TaB (Cmcm): calculated and measured properties

Resistivity at 300 K. Experiment gives 100 μΩ cm (293 K). Calculations give 8.561 μΩ cm with GGA-PBEsol, 10 μΩ cm with PBEsol+SOC, 11.14 μΩ cm with the Boltzmann equation for a metal (on r2SCAN's electron-phonon coupling, with PBEsol's spin-orbit correction) and 9.01 μΩ cm with r2SCAN meta-GGA.

Band gap. Measurements give 0 eV (a metal, no gap). Calculations give 0.00 eV with optB88-vdW, 0.00 eV with revTPSS, 0.00 eV with MS-B86bl, 0.00 eV with HSE06 hybrid DFT, 0.00 eV with r2SCAN meta-GGA, 0.00 eV with WC, 0.00 eV with DFT-LDA, 0.00 eV with mTASK, 0.00 eV with rSCAN, 0.00 eV with GGA-PBE, 0.00 eV with revPBE, 0.00 eV with TM, 0.00 eV with MS0 and 0.00 eV with GGA-PBEsol.

Superconducting temperature. In the lab it is 4 K. Calculations give 0 K with anisotropic Eliashberg theory in r2SCAN, 0 K with r2SCAN meta-GGA, 0 K with isotropic Eliashberg theory in r2SCAN and 0 K with PBEsol+SOC.

Volume. Experiment gives 11.21 Å³/atom (diffraction). Calculations give 11.23 Å³/atom with r2SCAN meta-GGA, 11.19 Å³/atom with HSE06 hybrid DFT, 11.1 Å³/atom with GGA-PBEsol, 11.74 Å³/atom with BLYP, 10.88 Å³/atom with DFT-LDA, 11.36 Å³/atom with GGA-PBE, 11.53 Å³/atom with RPBE, 11.23 Å³/atom with PET-MAD-S 1.6 (machine-learned potential), 11.07 Å³/atom with SOGGA, 11.36 Å³/atom with PET-OMat-S (machine-learned potential), 11.23 Å³/atom with rev-vdW-DF2, 11.21 Å³/atom with MS-B86bl, 11.17 Å³/atom with r2SCAN+rVV10 and 11.33 Å³/atom with optB88-vdW.

Heat capacity at 300 K. Measurements give 47.34 J/(mol K) (heat capacity, CrB type). Calculations give 37.84 J/(K mol TaB) with PET-OMAD-S (machine-learned potential), 37.8 J/(K mol TaB) with r2SCAN, quasi-harmonic to first order, at constant pressure, with the electrons' part, if any, 37.64 J/(K mol TaB) with r2SCAN meta-GGA, 37.8 J/(K mol TaB) with PBEsol, quasi-harmonic to first order, at constant pressure and 37.6 J/(K mol TaB) with GGA-PBEsol.

Bulk modulus. Measurements give 302 GPa (compression measurement). Calculations give 287 GPa with GGA-PBE, 266.4 GPa with PET-OMAD-S (machine-learned potential), 305 GPa with r2SCAN+rVV10, 301 GPa with r2SCAN meta-GGA and 303 GPa with GGA-PBEsol.